First-principles data

Cr3Si-type Ti3Hg by PBEsol => V/N 16.8 Å^3/atom; vs experimental value: volume 17.44 Å³/atom (diffraction)
Gd4PtHg2Ga (Pmmm) by HISS => V/N 24.6 Å^3/atom
Na2PbGeTeSe3 (Cm) by r2SCAN+rVV10 => V/N 26.3 Å^3/atom
ZnBe2Se3 (Cc) by r2SCAN+rVV10 => V/N 18.7 Å^3/atom
SrMgCoF6 (P-31c) by r2SCAN+U => V/N 14.0 Å^3/atom
MnCo7 (P-6m2) by HSE06 (remark: doubtful: it relaxed to a cell whose proportions differ from the given one's by over 8%) => V/N 12.7 Å^3/atom
ZrHf2S3Se3 (P3m1) by optB88-vdW => V/N 24.1 Å^3/atom
YPt2B2 (C2/c) by r2SCAN => V/N 14.5 Å^3/atom
GdAt2Br (C2/m) by r2SCAN+rVV10 => V/N 43.5 Å^3/atom
CF4 phase II, P = 4 GPa by SevenNet-0+D3(BJ) (machine-learned potential) => V/N 10.9 Å^3/atom; vs experimental value: CF4 (C2/c) at ambient pressure: volume 13.32 Å³/atom (diffraction)
Li2CdGeS2Se2 (C2) by PET-OMAD-S (machine-learned potential) => V/N 22.3 Å^3/atom
CaOs3PdSb12 (R-3) by r2SCAN => V/N 24.3 Å^3/atom
Cu4AgSb (F-43m) by r2SCAN => V/N 14.4 Å^3/atom
Ba3Ta3.75Nb1.25O15 (P4/mbm), statistically disordered mixed crystal by r2SCAN => V/N 13.8 Å^3/atom
Sc3Ni8Ga (R3m) by r2SCAN => V/N 13.0 Å^3/atom
In2Sn2BiSb (P-4m2) by PBEsol => V/N 31.9 Å^3/atom